Simulation summary

Co3S2Sn2 [R-3m] by BLYP -> volume 17.1 Å³ per atom [lab value: volume 15.54 Å³/atom (diffraction)]